Compound & Space group & System & Functional & Remark & Result & expt. \\
\hline
GeSi2S6 & C2/c & S vacancy & r2SCAN, against HSE06's band edges & - & acceptor ionization energy 2.24 eV & - \\
Gd2AsN & P4/mmm, #123 & - & WC & - & average DOS within approximately ±0.2 eV of the Fermi level 0.083 states/eV per atom; DOS spin polarization near E_F 29.61 %; maximum site-projected spin moment 6.957 μB & - \\
Ca2CuAu4Al3 & P-4m2 & - & r2SCAN & - & bare Drude plasma energy 5.43 eV; lowest bare plasma energy over all polarisations 4.12 eV; lowest-energy plasmon 8.61 eV; negative of the ratio of the real to the imaginary part of the permittivity at 633 nm 1.2; solar absorptivity of the opaque material 26 %; luminous transmittance of a 10 nm thick film 33 % & - \\
Na3Np3PuS8 & R-3m & 237Np Mössbauer spectrum & r2SCAN & - & Np isomer shift relative to NpAl2 16 mm/s & - \\
C4H8N2O3 & P2_1, #4 & - & HSE06 & - & theoretical energy gap 5.97 eV & optical gap 4.95 eV (powder, 300 K, optical absorption onset) \\
Al8V & I4/mmm, #139 & - & r2SCAN & - & 3d orbital population per V atom (occupied states) 4.1; barycentre of the filled part of the V 3d band referenced to the Fermi energy -1.66 eV; 3p orbital population per Al atom (occupied states) 2.1; barycentre of the filled part of the Al 3p band referenced to the Fermi energy -4.30 eV & - \\
Sn6GaMg5 & Cmmm, #65 & - & r2SCAN & - & average Bader volume of Mg 7.8 Å^3; average Bader volume of Ga 22.8 Å^3; average Bader volume of Sn 36.4 Å^3 & - \\
K2Mn2US6 & C2/m & - & r2SCAN & - & volume per atom 24.8 Å³/atom & - \\
cubic TiN(100) deposited on monoclinic Ga2O3(100) & - & - & r2SCAN+rVV10 & this method failed a lab check: work of separation & interfacial work of separation 2.24 J/m^2 & - \\
VSr2N3(010) slab & C2/c, #15 & outermost layer 2 Sr, subsurface 2 N & r2SCAN & - & displacement of surface strontium atoms away from the middle of the slab -0.17 Å & - \\
Mn4SrO8 & C2/m, #12 & - & r2SCAN+U & - & modulus of rigidity 46 GPa; Young's modulus 116 GPa & - \\
cubic Ag3PO4 & - & Ag vacancy migration, ion charge: 1, path: the easiest & r2SCAN on a learned potential's paths & - & E_mig 0.08 eV & - \\
C8H9IN2O3 & P-1, #2 & - & HSE06+D3 & doubtful & hole conductivity effective mass (directional harmonic mean) 4.187 m₀ & - \\
Zr4AsN2S(11-20) slab & P-6m2, #187 & 8.4 Å slab & r2SCAN & - & vacuum work function 3.22 eV & - \\
CaLa3Sn12 & P4/mmm & - & r2SCAN & - & ⟨ε_2^inter⟩ (800–2500 nm) 53 & - \\
Ga2La5As & I4/mcm, #140 & - & r2SCAN & - & saturation magnetic polarisation J_s 0.024 T; degree of spin polarisation at the Fermi energy 13 % & - \\